With r²SCAN, we obtain for CaCu5-type LaNi5 a volume of 14.0 Å³ per atom. Measurements on it find a volume of 14.42 Å³/atom (diffraction).

With r²SCAN, we obtain for Nb11 W1 (No. 71) (-0.75% uniaxial strain along [010]) a longest distance from W to its first shell of neighbours of 2.837 Å and a mean transverse strain of 0.334 %.